- NaCrSi2O6 (#15): revTPSS B0 120 GPa; vs experiment: bulk modulus 134 GPa (with a fitted pressure derivative of 2.0, by high-pressure x-ray diffraction, on a single crystal)
- Cs2LiPO4 (Cmc21): HSE calculated energy band gap 6.30 eV
- ZrO2 (#11): HSE calculated energy band gap 5.72 eV; vs experiment: ZrO2 (phase not stated): band gap 5.8 eV (indirect)
- La5Ge5Si2 (#12): r²SCAN ε″ (interband, 0.5 eV) 52, ε″ (interband, 0.75 eV) 32, ε″ (interband, 1 eV) 32, ε″ (interband, 1.25 eV) 25, ε″ (interband, 1.5 eV) 24, ε″ (interband, 2 eV) 21
- La3Co2Sn7 (#65): r²SCAN size of the spin moment per cobalt atom with spin-orbit interaction included 0.70 μB, net spin moment with SOC 1.38 μB per formula unit
- huntite-type NdGa3(BO3)4, antisite neodymium on the gallium sublattice (NdGa): r2SCAN with HSE06 band edges (remark: 4f levels left out) (+/0) donor level above the valence band 1.12 eV, (+/0) donor level below the conduction band 5.52 eV, (0/-) acceptor level above the valence band 5.80 eV, (0/-) acceptor level below the conduction band 0.85 eV, (-/2-) double acceptor level above the valence band 5.96 eV, (-/2-) double acceptor level below the conduction band 0.69 eV
- ordered Sn0.5Si0.5O2 (#113): r²SCAN length of lattice vector a 4.463 angstrom, unit cell dimension c 5.912 angstrom, density 5.944 g/cm³, average nearest-neighbour interatomic distance 1.829 angstrom
- Li3SmSb2 (#164), zirconium-for-samarium substitution (ZrSm), at the allowed chemical potentials that minimize its formation energy: r2SCAN with HSE06 band edges (remark: further charges may be stable) ΔHf (EF = E_VBM + Eg/2) 0.63 eV
- KAlSiO4 (I-4), +1.2% biaxial strain in the (110) plane: r²SCAN lowest zone-center optical phonon frequency (negative if imaginary) 71.21 cm⁻¹, mean high-frequency relative permittivity 2.249, directionally averaged long-wavelength refractive index 1.500; vs experiment: unstrained KAlSiO4 (kalsilite, P63): refractive index 1.54 (at 589 nm, single listed value)
- cubic Laves phase YPt2(100) with a monoclinic Ni3Sn4(100) overlayer: r2SCAN+rVV10 minimum atom–atom distance between film and substrate 2.47 angstrom
- C38H8F20Mo2N2O8 (P-1): r2SCAN+rVV10 shifted to the HSE06 gap calculated excess of the optical onset over the energy gap 0.03 eV, direct absorption edge (α = 10 μm⁻¹) 2.29 eV, α_dir(589 nm) 0.00 per μm, photovoltaic efficiency limit of a 0.5 μm film from direct optical transitions 16.4 %
- YCuTe2 (P3m1), Mg on Cu's site, in the growth that favours it most: r2SCAN+rVV10 with HSE06 band edges formation energy in the +1 charge state with the Fermi level at the valence band maximum 0.60 eV, formation energy in the 0 charge state with the Fermi level at the valence band maximum 1.70 eV
- TiAuAl (#194): r²SCAN B0 137 GPa
- Sc3PSe2 (#12): r²SCAN shear modulus 58.3 GPa, Young's modulus E 144 GPa, Poisson's ratio σ 0.23, density 4.50 g/cm³, bulk modulus B 90.0 GPa, universal elastic anisotropy (AU) 0.44
- Y3O4Cl (#63): r²SCAN electron mass parallel to the a-axis 0.42 m_e, conduction-band effective mass along c 0.57 m_e, me* along b 0.75 m_e
- CuAu-I-type MnPt(110) with a body-centered cubic K(110) overlayer: r2SCAN+rVV10 work of separation per unit area 1.10 J/m2, minimum atom–atom distance between film and substrate 3.08 angstrom, contact potential difference Φ(K) − Φ(MnPt) -2.13 eV